Calculated properties

crystal & space group & system & functional & result & expt. \\
\hline
PtPd$_{5}$Sb$_{2}$ & Pbam & - & DFT-r2SCAN & PDOS(E$_{F}$) of palladium 4d orbitals per eV per atom of Pd 0.65; PDOS(E$_{F}$) of platinum 5d orbitals per eV per atom of Pt 0.59; PDOS(E$_{F}$) of antimony 5s orbitals per eV per atom of Sb 0.059; PDOS(E$_{F}$) of antimony 5p orbitals per eV per atom of Sb 0.94 & - \\
Mn$_{6}$YGe$_{6}$ & P6/mmm & - & DFT-r2SCAN & V$_{zz}$ at the Y nucleus -1.04 ×10²¹ V/m²; quadrupole asymmetry parameter for yttrium 0.00; V$_{zz}$ at the Mn nucleus -4.20 ×10²¹ V/m²; quadrupole asymmetry parameter for manganese 0.71; Mn quadrupolar coupling magnitude 33.5 MHz; highest pure quadrupole resonance frequency of manganese 9.30 MHz & - \\
Rh$_{2}$CaSr$_{7}$O$_{12}$ & R32 & - & DFT-r2SCAN & magnetisation μ$_{0M}$ 0.073 T & - \\
H$_{4}$GeNCl$_{3}$ & R3 & on the lattice of H4SnNCl3 & DFT-HSE06 & calculated electronic band gap 3.76 eV & - \\
In$_{6}$YLa & P-6m2 & - & DFT-r2SCAN & In–In nearest-neighbor distance 3.13 Å; Y–In nearest-neighbor distance 3.29 Å; La–In nearest-neighbor distance 3.34 Å & - \\
Sm3AgSiS7 & P63 & - & DFT-r2SCAN & powder d$_{eff}$ 3.21 pm/V; maximum SHG coefficient d for parallel pump and harmonic polarizations 5.75 pm/V; Miller's ratio 0.016 pm/V & - \\
AgRh$_{2}$Mg$_{3}$Y$_{3}$ & P-62m & - & DFT-r2SCAN & ε$_{2}$^inter(3 eV) 10; ε$_{2}$^inter(5 eV) 4.0 & - \\
lammerite (copper(II) arsenate) & P2$_{1}$/c & neutral Cu vacancy, site 2a at 0 0 0, Cu-rich & DFT-r2SCAN & formation energy E$_{f}$ 3.70 eV & - \\
N$_{2}$H$_{8}$Cu$_{3}$P$_{4}$O$_{12}$F$_{4}$ & P2$_{1}$/c & - & r2SCAN+rVV10 & volume 10.0 Å³ per atom & volume = 10.22 Å³/atom (120 K, diffraction) \\
ZrNb2ReS8 & P3m1 & - & r2SCAN+D3(BJ) & lowest ω$_{opt}$(Γ) (< 0 if imaginary) 16.77 1/cm & - \\
BaBiIO6 & P312 & - & DFT-r2SCAN & E(VB) − E(VB−1) 0.70 eV & - \\
AgTeSe$_{3}$ & C2/m & - & r2SCAN+rVV10 & colour parameter L* 66; color coordinate a* -3; CIELAB b* (+ yellow, − blue) -3; chroma in the CIE L*a*b* colour space 5 & - \\
Rh$_{7}$La$_{2}$ & R-3m & - & DFT-r2SCAN & ΔE$_{f}$ -0.48 eV/atom & - \\
magnesium telluride & P6$_{3}$/m & - & r2SCAN+rVV10 & calculated spin-orbit-corrected direct band-gap energy 3.03 eV & MgTe (F-43m): band gap = 3.5 eV (quoted in the Experimental column of Table 1) \\
LaPd8Bi2 & Immm & - & DFT-r2SCAN & density of states at the Fermi energy 0.41 per eV per atom & - \\
Mg4SiS6 & Cc & - & DFT-r2SCAN & bulk elastic modulus 41 GPa & - \\